{"compound": "SnGeO4", "space_group": "I4_1md", "method": "r2SCAN", "theoretical largest eigenvalue gap in the neighborhood of the Fermi level [eV]": 1.921, "theoretical ε(lowest unoccupied) − ε(highest occupied) [eV]": 1.921}
{"compound": "Zn7MgS4Se4", "space_group": "P3m1", "system": "neutral sulfur vacancy (V_S) (site 3 of 4), 48-atom cell", "method": "optPBE-vdW", "theoretical largest eigenvalue gap in the neighborhood of the Fermi level [eV]": 1.502, "theoretical ε(lowest unoccupied) − ε(highest occupied) [eV]": 1.502}
{"compound": "CdTiO3 (cadmium titanium oxide)", "space_group": "Pmc2_1", "method": "HSE06", "theoretical largest eigenvalue gap in the neighborhood of the Fermi level [eV]": 3.961, "theoretical ε(lowest unoccupied) − ε(highest occupied) [eV]": 3.961, "experiment": "CdTiO3 (phase not stated): band gap 2.8 eV"}
{"compound": "Cs3TeO4F", "space_group": "P-43m", "method": "GW (G0W0@r2SCAN)", "theoretical largest eigenvalue gap in the neighborhood of the Fermi level [eV]": 6.370, "theoretical ε(lowest unoccupied) − ε(highest occupied) [eV]": 6.370}
{"compound": "Ba2LaNbO6 (barium lanthanum niobium oxide)", "space_group": "C2/m", "system": "substitutional indium impurity at the niobium site (In_Nb), 1 in 4", "method": "r2SCAN", "theoretical largest eigenvalue gap in the neighborhood of the Fermi level [eV]": 2.919, "theoretical ε(lowest unoccupied) − ε(highest occupied) [eV]": 0.000}
{"compound": "Zn4Mg2Se3Te3", "space_group": "Cm", "system": "neutral selenium vacancy (V_Se) (site 2 of 3), 36-atom cell", "method": "DSH", "theoretical largest eigenvalue gap in the neighborhood of the Fermi level [eV]": 2.514, "theoretical ε(lowest unoccupied) − ε(highest occupied) [eV]": 2.514}
{"compound": "LiNbO3-type TiMgO3", "space_group": "R3c", "system": "substitutional nickel impurity at the titanium site (Ni_Ti), 1 in 8", "method": "HSE06", "theoretical largest eigenvalue gap in the neighborhood of the Fermi level [eV]": 2.989, "theoretical ε(lowest unoccupied) − ε(highest occupied) [eV]": 2.989, "experiment": "undoped TiMgO3 (geikielite, R-3): band gap 3.7 eV"}
{"compound": "chalcopyrite GaAgS2", "method": "HISS", "theoretical largest eigenvalue gap in the neighborhood of the Fermi level [eV]": 2.891, "theoretical ε(lowest unoccupied) − ε(highest occupied) [eV]": 2.891, "experiment": "band gap 2.75 eV (298 K)"}
{"compound": "Ge2As2Te5", "space_group": "P-3m1", "method": "HSE06", "theoretical largest eigenvalue gap in the neighborhood of the Fermi level [eV]": 0.500, "theoretical ε(lowest unoccupied) − ε(highest occupied) [eV]": 0.500}
{"compound": "YSc5InN7 (yttrium scandium indium nitride)", "space_group": "R3m", "system": "substitutional lead impurity at the scandium site (Pb_Sc) (site 2 of 5), 1 in 15", "method": "HSE06", "theoretical largest eigenvalue gap in the neighborhood of the Fermi level [eV]": 0.839, "theoretical ε(lowest unoccupied) − ε(highest occupied) [eV]": 0.633, "net spin magnetic moment per cell [μ_B]": 1, "highest spin magnetic moment among all atomic sites [μ_B]": 0.214}
{"compound": "SrV3O7 (strontium vanadium oxide)", "space_group": "Pmmn", "method": "PBEsol", "theoretical largest eigenvalue gap in the neighborhood of the Fermi level [eV]": 0.616, "theoretical ε(lowest unoccupied) − ε(highest occupied) [eV]": 0.616}
{"compound": "Sc2BaSe4O12", "space_group": "P-1", "method": "PBEsol", "theoretical largest eigenvalue gap in the neighborhood of the Fermi level [eV]": 4.024, "theoretical ε(lowest unoccupied) − ε(highest occupied) [eV]": 4.024}
{"compound": "γ-GaSe", "space_group": "R3m", "system": "Bi substituting for Ga (site 1 of 2), 1 in 14", "method": "HSE06+D3(BJ)", "theoretical largest eigenvalue gap in the neighborhood of the Fermi level [eV]": 1.638, "theoretical ε(lowest unoccupied) − ε(highest occupied) [eV]": 1.638, "experiment": "undoped GaSe (R3m): band gap 2.0 eV"}
{"compound": "LuTaO4 (lutetium tantalum oxide)", "space_group": "P2_1/c", "system": "neutral tantalum self-interstitial (Ta_i), 48-atom cell", "method": "PBEsol", "theoretical largest eigenvalue gap in the neighborhood of the Fermi level [eV]": 2.124, "theoretical ε(lowest unoccupied) − ε(highest occupied) [eV]": 0.000}
{"compound": "FeRaTeO6", "space_group": "P312", "system": "neutral oxygen vacancy (V_O), 27-atom cell", "method": "HSE06", "theoretical largest eigenvalue gap in the neighborhood of the Fermi level [eV]": 1.474, "theoretical ε(lowest unoccupied) − ε(highest occupied) [eV]": 1.474, "net spin magnetic moment per cell [μ_B]": 8, "highest spin magnetic moment among all atomic sites [μ_B]": 3.387}
{"compound": "ε-InSe", "space_group": "P-6m2", "system": "Re substituting for In (site 1 of 2), 6.25% Re", "method": "SCAN+rVV10", "remark": "doubtful: the moment doesn't fit the electron count, so bands are partly filled on this k-mesh", "theoretical largest eigenvalue gap in the neighborhood of the Fermi level [eV]": 0.291, "theoretical ε(lowest unoccupied) − ε(highest occupied) [eV]": 0.000, "experiment": "undoped InSe (P-6m2): band gap 1.31 eV (4 K, near-band-edge photoluminescence peak)"}
{"compound": "Zn3MgSe3Te", "space_group": "Amm2", "method": "r2SCAN", "theoretical largest eigenvalue gap in the neighborhood of the Fermi level [eV]": 1.730, "theoretical ε(lowest unoccupied) − ε(highest occupied) [eV]": 1.730}
{"compound": "BaSc2ZrO6 (barium scandium zirconium oxide)", "space_group": "Pmn2_1", "system": "substitutional lanthanum impurity at the barium site (La_Ba), 1 in 4", "method": "SCAN+rVV10", "theoretical largest eigenvalue gap in the neighborhood of the Fermi level [eV]": 4.084, "theoretical ε(lowest unoccupied) − ε(highest occupied) [eV]": 0.000}
{"compound": "Ge7S2Te5", "space_group": "Cm", "system": "neutral sulfur on the tellurium site (S_Te) (site 1 of 5), 56-atom cell", "method": "HSE06", "theoretical largest eigenvalue gap in the neighborhood of the Fermi level [eV]": 0.787, "theoretical ε(lowest unoccupied) − ε(highest occupied) [eV]": 0.787}
{"compound": "K2H2AlOF5", "space_group": "Cmcm", "method": "GW (G0W0@r2SCAN)", "theoretical largest eigenvalue gap in the neighborhood of the Fermi level [eV]": 10.23, "theoretical ε(lowest unoccupied) − ε(highest occupied) [eV]": 10.23}
{"compound": "YTa3N6 (yttrium tantalum nitride)", "space_group": "P2_1/m", "system": "substitutional arsenic impurity at the nitrogen site (As_N) (site 6 of 6), 1 in 24", "method": "HSE06", "remark": "doubtful: the cells may differ in a second way, such as a distortion that only some of them made, so their differences needn't come from the stated change", "theoretical largest eigenvalue gap in the neighborhood of the Fermi level [eV]": 1.242, "theoretical ε(lowest unoccupied) − ε(highest occupied) [eV]": 1.242}
{"compound": "In2Ag2S3Te", "space_group": "C2", "system": "substitutional arsenic impurity at the tellurium site (As_Te), 20% As", "method": "HSE06", "theoretical largest eigenvalue gap in the neighborhood of the Fermi level [eV]": 0.719, "theoretical ε(lowest unoccupied) − ε(highest occupied) [eV]": 0.719, "net spin magnetic moment per cell [μ_B]": 1, "highest spin magnetic moment among all atomic sites [μ_B]": 0.379}
{"compound": "Ga6N3P2As", "space_group": "C222", "system": "substitutional mercury impurity at the gallium site (Hg_Ga) (site 2 of 2), 8.33% Hg", "method": "HSE06", "remark": "doubtful: the cells may be in different spin or electronic states, so their differences needn't come from the stated change", "theoretical largest eigenvalue gap in the neighborhood of the Fermi level [eV]": 0.430}
{"compound": "InAl2As3", "space_group": "P1", "system": "Ga substituting for In (site 2 of 2), 1 in 4", "method": "HSE06", "theoretical largest eigenvalue gap in the neighborhood of the Fermi level [eV]": 1.829, "theoretical ε(lowest unoccupied) − ε(highest occupied) [eV]": 1.829}